First-principles data

KAgF3 (Pm-3m); SevenNet-l3i5 (machine-learned potential); volume 17.0 Å³ per atom [observed: KAgF3 (Cmmm): volume 16.10 Å³/atom (diffraction)]
Ba2FeBiO6 (Fm-3m), (110) surface, 8.7 Å film; HSE (remark: not the ground state); net moment 0.37 μB per atom
CuSn4 (Ccce), +2% [010] uniaxial strain, lateral dimensions fixed; HISS; calculated band gap 0.00 eV
InGaF6 (P-31c); r²SCAN; energy of formation -2.85 eV per atom
HfZrSbP (P-3m1), Mössbauer hyperfine parameters of 121Sb; r²SCAN; isomer shift against InSb (Sb) 1.45 mm/s; quadrupole coupling (Sb) 1.82 mm/s; field gradient Vzz (Sb) -4.16 ×10²¹ V/m²; field gradient's asymmetry (Sb) 0.00
As2O3 (C2); HSE; calculated least direct gap 5.01 eV; calculated band gap with spin-orbit coupling 4.52 eV [observed: As2O3 (monoclinic, P21/c): band gap 4.0 eV; As2O3 (phase not stated): band gap 4.0 eV (approximate value)]
Mg3W4O16 (P-1); r²SCAN+U; energy of formation -2.30 eV per atom
CaPdAu3 (Cmcm); r²SCAN; unscreened plasma energy of free electrons 4.26 eV; least unscreened plasma energy over polarisations 3.81 eV; lowest plasmon 8.87 eV; plasmonic quality −ε1/ε2 at 633 nm 0.32; sunlight absorbed by an opaque piece 40 %; daylight through a 10 nm film 31 %
YMg3Zn4 (P4/mmm); r²SCAN; colour CIELAB (L*) 86; colour CIELAB (a*) 0.00; colour CIELAB (b*) 1; colour CIELAB (C*) 1
ScCr4C4 (I4/m); PET-OMat-S (machine-learned potential); volume 10.3 Å³ per atom
Ba2CoB6O12 (R-3); r²SCAN+U; rms displacement along one axis at 0 K (Ba) 0.037 Å; rms displacement along one axis at 0 K (Co) 0.042 Å; rms displacement along one axis at 0 K (B) 0.055 Å; rms displacement along one axis at 0 K (O) 0.061 Å
SrHgS2O8 (R-3); PBEsol+D3(BJ) (remark: doubtful); hole mass (harmonic mean over directions) 3.056 m_e
alpha-MnS (Fm-3m); revTPSS; energy of formation -0.61 eV per atom [observed: formation enthalpy -213.8 kJ/mol (alabandite, 298.15 K)]
Fr3Ag3As2 (R-3m); r²SCAN+rVV10; electron mass (in the ab plane) 0.35 m_e; electron mass (along c) 0.44 m_e
C2HgN2Se2 (P2_1/c), -2% strain applied along the [010] axis; HSE06+D3; calculated smallest direct gap 3.375 eV; energy relative to the unstrained cell 0.423 meV/atom; uniaxial stress, positive in tension -0.219 GPa
FeIn2Cl8 (C2/m); r²SCAN+U+rVV10; energy above hull 109 meV/atom; density 2.96 g/cm³